Calculated properties

Compound & Symmetry & Case & experiment & Functional & Remark & Result \\
\hline
Be2Rb4Cs2O5 & No. 12 & - & - & r²SCAN shifted to the HSE06 gap & - & n_∞ 1.75; high-frequency dielectric constant ε_∞ 3.06; 589 nm refractive index 1.78; zero-frequency electronic birefringence Δn(0) 0.021; birefringence value (Δn) at λ = 589 nm 0.022; Abbe's number 30 \\
TaLaN2O & No. 69 & under biaxial strain of +1.5% in the (001) plane & - & r2SCAN & - & average volume per atom 13.4 Å^3/atom \\
glassy Al2O3-Y2O3-HfO2-Sc2O3 (molar ratio 24.8:23.3:45:7) & - & - & - & r²SCAN+rVV10 & a learned potential made the glass & mass density 5.940 g/cm³; Young's modulus 132.008 GPa; avg. CN of cations 5.814; bond length (mean) 2.101 Å; formation energy per atom (E_form) -3.630 eV/atom \\
VK2As2 & No. 72 & absolute temperature 600 K & - & r²SCAN+rVV10 & - & intragranular κ_lat along the a axis (grain size 100 nm) 0.52 W/m·K; b-axis lattice thermal conductivity of a single 100 nm grain 0.46 W/m·K; lattice thermal conductivity along the c axis within a single 100 nm grain 1.9 W/m·K \\
CsLiNd2Se4 & Cmcm & - & - & r²SCAN+rVV10 & - & Li–Se nearest-neighbor distance 2.51 Å; Nd–Se nearest-neighbor distance 2.93 Å; Cs–Se nearest-neighbor distance 3.52 Å \\
W7V2 & No. 164 & - & - & r2SCAN & - & reflectivity (450 nm) 52 %; reflectivity (550 nm) 54 %; reflectivity (633 nm) 57 %; reflectivity (650 nm) 58 % \\
LaRh2As & Cmcm & - & - & r2SCAN & - & ε_2^inter(0.5 eV) 37; ε_2^inter(0.75 eV) 33; ε_2^inter(1 eV) 33; ε_2^inter(1.25 eV) 24; ε_2^inter(1.5 eV) 23; ε_2^inter(2 eV) 18 \\
Zr5Ti7O24 & Pc & O vacancy, site 2a at 0.06 0.34 0.33, in the growth that favours it most & - & r²SCAN with HSE06 band edges & further charges may be stable & midgap formation energy -0.82 eV \\
CaNi5Sn & Pnma & - & - & r2SCAN & - & total magnetic moment per atom 0.21 Bohr magnetons per atom \\
Ce6Si4S17 & No. 2 & - & volume 23.41 Å³/atom (diffraction) & revPBE+D3 & - & average volume per atom 22.4 Å^3/atom \\
NiIrMnV & No. 47 & - & - & PBEsol & doubtful; without LO-TO splitting & highest-frequency Γ mode without LO–TO splitting 267 cm^-1 \\
amorphous Ta86Zr14 oxide & - & - & - & r²SCAN+rVV10 & a learned potential made the glass & mass density 7.317 g/cm³; Young's modulus 96.227 GPa; avg. CN of cations 5.690; bond length (mean) 1.979 Å; formation energy per atom (E_form) -3.098 eV/atom \\
PtSnHf2Se8 & No. 10 & uniaxially strained by +2.4% along [100], zero transverse strain & - & vdW-DF-cx & - & DOS near E_F (about ±0.4 eV) 0.270 states/eV per atom \\
Mg3ZnS4 & P4/mmm & - & - & LAK & - & heat of formation -1.41 eV/atom \\
C6H12ClCuNO5 & Cc & (010) surface, ending in H over Cl, O, CuCH2, H, OH, N, O, C, C and C2H2 & - & r²SCAN+rVV10 & - & local magnetic moment of the topmost Cu atoms 0.65 μB \\
SrTeSe2 & No. 6 & - & - & r²SCAN+rVV10 and r²SCAN & - & electron Fröhlich coupling constant 0.829; polaronic binding energy of a conduction electron 14 meV; polaron-renormalized electron effective mass 0.30 m_0; dimensionless Fröhlich hole–phonon coupling constant 1.14; binding energy E_pol of a hole polaron 20 meV; polaron mass for holes 0.62 m_0 \\
Sn3Sr9N2 & No. 164 & - & - & r2SCAN & - & shear modulus 24.1 GPa; Young's modulus 58.6 GPa; Poisson's ratio σ 0.22; ρ 4.45 g/cm³; modulus of hydrostatic compression 34.5 GPa; universal anisotropy index A^U 0.37 \\
B20 CoSi & - & beryllium substituting for silicon (Be_Si), Be doping level: 12.5% & - & r2SCAN & doubtful & total spin moment per cell 2.034 μB; maximum atom-resolved spin moment 0.687 μB \\
C16H12N2O2 & P-1 & - & - & r²SCAN+rVV10 & - & first moment of the normalized carbon partial phonon density of states 864 cm^-1; first moment of the normalized hydrogen partial phonon density of states 1660 cm^-1; first moment of the normalized oxygen partial phonon density of states 478 cm^-1; first moment of the normalized nitrogen partial phonon density of states 805 cm^-1 \\
AmGdBa2O6 & No. 225 & - & - & r²SCAN shifted to the HSE06 gap & - & direct optical absorption onset E_onset at 10 μm⁻¹ 4.22 eV; direct absorption coefficient at 589 nm 0.00 per μm; photovoltaic efficiency limit of a 0.5 μm film from direct optical transitions 1.0 % \\
MoBa2O4 & No. 62 & - & - & r2SCAN & - & max. atomic moment 0.74 μB; saturation magnetization 0.00 T; energy by which FM order is favored over the best competing order -14.4 meV per magnetic atom \\
Pt9Pd2Ir & No. 123 & 193Ir nuclear gamma resonance (NGR) spectrum & - & r2SCAN & - & Ir isomer shift δ (vs. Ir metal) -0.68 mm/s \\
CrCd2LiF8 & No. 65 & - & - & HSE06 & - & calculated band gap 5.27 eV \\
AgLi2SiO4 & No. 84 & - & - & r2SCAN & - & bulk elastic modulus 91 GPa \\